Simulation summary

Calculations on Cmce P(010) on I-42d CaGeN2(001) with r²SCAN+rVV10 yield an ideal work of separation of 1.13 J/m², a d_min (film–substrate) of 1.58 angstrom and an interface dipole potential step ΔV of 1.02 eV.
With r2SCAN, we obtain for SmNi4Sn2 (I4/mcm, #140) a Sn 5p orbital occupancy per atom of 3.1 and an occupied Sn 5p band center relative to the Fermi level of -3.63 eV.
Calculations on ZrTiPt (I4mm) with MS2 yield an electronic DOS in a window of about ±0.2 eV centered on the Fermi energy of 0.563 states/eV per atom and an average Fermi velocity of 4.778 10⁵ m/s.
Calculations on BiAl(BO3)2 (C2, #5) with r2SCAN yield a largest component of the Pockels tensor of 5.64 pm/V, a largest product of the cubed refractive index and the Pockels coefficient of 30.2 pm/V and a largest n³r divided by the dielectric constant along the field of 4.43 pm/V.
Calculations on a La_Nb center in bcc niobium (1 in every 32 substituted) with HSE06 yield an electronic DOS in a window of about ±0.4 eV centered on the Fermi energy of 1.139 states/eV per atom.
Calculations on FrTe2O6 (R-3m, #166) with r2SCAN yield a formation energy of -1.3 eV per atom.
With Tersoff (force field), we obtain for zincblende SiGe (F-43m, #216) (under biaxial strain of +1.2% in the (111) plane) a cell volume per atom of 22 Å3/atom.
Calculations on amorphous 86.4ZrO2-13.6La2O3 (mol%) with r²SCAN+rVV10 (remark: a learned potential made the glass) yield a k_min(300 K) in the Cahill-Pohl model of 0.99 W/(m·K), a Cahill minimum lattice thermal conductivity κ_min at high temperature of 1.1 W/(m·K), a longitudinal sound velocity of 5.58 km/s and a shear wave speed of 2.91 km/s.
With r²SCAN+rVV10, we obtain for a random alloy of HfSe1.875S1.125 (P21/m) a cell volume per atom of 23 Å3/atom.
With r2SCAN, we obtain for Ba2PuAmO6 (Fm-3m, #225) a cell volume per atom of 17 Å3/atom.
With PBEsol, we obtain for Hf2AlO5 (Cmcm, #63) (remark: doubtful: two programs disagree under PBEsol) a formation energy of -3.1 eV per atom.
With revPBE, we obtain for green phase BaHo2CuO5 a cell volume per atom of 14 Å3/atom. In the lab, BaHo2CuO5 (Pnma) shows a volume of 13.67 Å³/atom (diffraction).
With r2SCAN, we obtain for Hf4AuGa (I422, #97) (remark: doubtful) an e-ph resistivity at room temperature (I ∥ ab) of 198.1 μΩ cm, a c-axis electron-phonon resistivity at room temperature of 58.77 μΩ cm, a λ of 1.142 and a 300 K electron mean free path of 1.312 nm.
With r²SCAN + SOC, we obtain for PdF4 (Fdd2) (remark: The undoped crystal's own electrons and holes change the coefficient by 10 μV/K or more up to 10¹⁹ per cm³ at 900 K, and the second set's often at heavier doping and lower temperature too. Those values hang on the gap, and on giving electrons and holes the same relaxation time. r2SCAN usually makes a gap too narrow. HSE06 gives these bands a gap of 2.97 eV; The holes are so heavy that they may hop rather than move in bands, which the calculation assumes) a Seebeck coefficient at zero doping and T = 600 K of -232 μV K⁻¹ and a Seebeck coefficient at zero doping and T = 900 K of -168 μV K⁻¹.
Calculations on NaPVO4 (I-4, #82) (in the NaBVO4 lattice) with r²SCAN+D3(BJ) yield a total magnetic moment per atom of 0.4 μ_B/atom.
Calculations on gadolinium gallium garnet (Gd3Ga5O12) (Ia-3d, #230) with optB88-vdW yield an effective isotropic shear modulus μ of 78.9 GPa, an isotropic modulus of elasticity E of 203 GPa, a ν (polycrystalline) of 0.287, a C11 of 259 GPa, a C12 of 109 GPa and a C13 of 109 GPa. In the lab, it shows a shear modulus of 88.25 GPa (garnet, single crystal, 298 K, Hill average of single-crystal constants, adiabatic, ultrasonic pulse), a Young's modulus of 222 GPa (garnet), a Poisson's ratio of 0.28 (garnet, single crystal), a C11 of 285.7 GPa (garnet, single crystal, 293 K, sample labelled [100]) and a C12 of 114.9 GPa (ultrasonic velocities).
Calculations on holes in the valence band of c-sodium tetraselenophosphate with HSE06 + SOC yield a maximum power factor divided by relaxation time at 600 K with a Seebeck coefficient magnitude of at least 100 μV/K of 22 ×10¹⁰ W/(m K² s).
Calculations on AlNiCu2 (Pmm2, #25) with optPBE-vdW yield an electronic DOS in a window of about ±0.2 eV centered on the Fermi energy of 0.400 states/eV per atom and an average Fermi velocity of 6.137 10⁵ m/s.
With r²SCAN+rVV10, we obtain for Cs2AgRuCl6 (Fm-3m, #225) a computed E_g (direct) of 0.70 eV.
Calculations on MnP-type platinum monogermanide with G₀W₀@r²SCAN yield a τ_e at 2 eV (G₀W₀) of 9.4 fs, a hot-electron inelastic mean free path at 2 eV calculated with G0W0 of 7.2 nm, a hot-electron inelastic mean free path at 5 eV calculated with G0W0 of 2.3 nm, a τ_h at 2 eV (G₀W₀) of 13.1 fs and an inelastic scattering length of holes at 2 eV in the G0W0 approximation of 5.7 nm.
With r2SCAN, we obtain for KBa8Pt4 (C2/m, #12) a bulk modulus K of 16 GPa.
Calculations on SiTe2 (Ibam) with r²SCAN+rVV10 yield an average phonon frequency of the Si atoms of 321 1/cm and an average phonon frequency of the Te atoms of 93 1/cm.
Calculations on Mg2ZnF6 (P-3m1, #164) with r2SCAN yield a specific heat at constant volume at 298 K of 0.810 J/(g K).
With r2SCAN, we obtain for SrMg2MnN4(010) (Pmn21, #31) (Mg2N2 termination above N) a Δz of surface Mg (positive away from the slab center) of -0.36 angstrom.
With r2SCAN, we obtain for Nb2NiGa3 (P63/mmc, #194) an imaginary part of the interband dielectric function at 0.5 eV of 54, an imaginary part of the interband dielectric function at 0.75 eV of 54, an imaginary part of the interband dielectric function at 1 eV of 43, an imaginary part of the interband dielectric function at 1.25 eV of 31, an imaginary part of the interband dielectric function at 1.5 eV of 22 and an imaginary part of the interband dielectric function at 2 eV of 24.
Calculations on CaPt3Ga2 (P6/mmm, #191) with r2SCAN yield a ρλ figure of merit along the worst transport axis of 39.8 ×10⁻¹⁶ Ω m².
With HSE06 + SOC, we obtain for the Cd0.75Hg0.25S–indium phosphide heterointerface, (110) orientation, at the in-plane lattice constant of InP a valence-band edge of Cd0.75Hg0.25S above that of InP of -0.709 eV, a computed E_g(Cd0.75Hg0.25S) of 1.60 eV and a computed E_g(InP) of 1.38 eV.
With r2SCAN, we obtain for LaBiO2Se (P21/m, #11) a conduction-band Fröhlich electron–phonon coupling constant of 2.18, a polaron binding energy for electrons of 89 meV, a conduction-band polaron mass of 1.4 mₑ, a Frohlich coupling strength for holes of 2.94, an E_b (hole polaron) of 120 meV and an average ħω_LO of 39 meV.
With HSE06, we obtain for the Mg_Si-Hf_Si complex in beta-silicon nitride (remark: the host may rearrange around Hf_Si–Mg_Si(+1)) a (1+/0) level relative to the valence band maximum of 0.21 eV and a (1+/0) level's depth below the conduction band minimum of 5.57 eV.
With r²SCAN+rVV10, we obtain for InAlO3 (P63/mmc) a cell volume per atom of 11 Å3/atom.
Calculations on Ba3GeN (C2/m, #12) with r²SCAN+rVV10 yield an effective hole mass along the ab-plane normal of 0.25 mₑ, a hole effective mass along [100] of 0.69 mₑ and a m_h* along b of 2.7 mₑ.
Calculations on wurtzite gallium nitride (-2.4% [1-100] uniaxial strain) with r2SCAN (remark: without LO-TO splitting) yield a highest phonon wavenumber at q = 0 (without LO–TO splitting) of 701 1/cm. Experiment gives unstrained GaN (P63mc) a highest zone-centre phonon of 692 cm⁻¹ (300 K, inelastic x-ray scattering).